DFT results

formula	space group	method	electronic band gap at the r2SCAN level without SOC [eV]	lab value
NaCuIn2Se4	I-4	DFT (r2SCAN)	0.61	-
InPS4	P21/c	DFT (r2SCAN)	2.18	InPS4 (I-4): band gap = 3.44 eV
CaCd3O4	Cmmm	DFT (r2SCAN)	0.79	-
CaLa2TiO6	R-3	DFT (r2SCAN)	3.71	-
C14H13BrN2OS	P-1	DFT (r2SCAN)	2.75	-
C11H19NO	P21	DFT (r2SCAN)	4.51	-
SrCaO2	I41/amd	DFT (r2SCAN)	3.96	-
NaAc2InTe4	P2/m	DFT (r2SCAN)	0.87	-
Cs2NbSe2S	C2/m	DFT (r2SCAN)	1.15	-
C17H17N3O2	Pc	DFT (r2SCAN)	2.38	-
Ba3CdPtO6	R-3c	DFT (r2SCAN)	2.74	-
C8H9ClN4O	P-1	DFT (r2SCAN)	3.61	-
Tl3Cu3Ta2S8	C2	DFT (r2SCAN)	1.97	-
SrGeSe2	C2/c	DFT (r2SCAN)	1.55	-
K2CaP2O6	C2/m	DFT (r2SCAN)	5.70	-
CsZnBe3F9	P-6c2	DFT (r2SCAN)	7.17	-
SrPb3Br8	R-3m	DFT (r2SCAN)	3.20	-
Ba3Sn2S7	P21/c	DFT (r2SCAN)	2.70	-
BaZn(SeO3)2	P21/c	DFT (r2SCAN)	4.73	BaZn(SeO3)2 (phase not stated): optical gap = 3.8 eV (monoclinic)
SrYAgS3	P21/m	DFT (r2SCAN)	1.39	-
Cs5K3Cl8	R-3m	DFT (r2SCAN)	5.46	-
C20H24Cl4N2O4Pd	P-1	DFT (r2SCAN)	2.07	-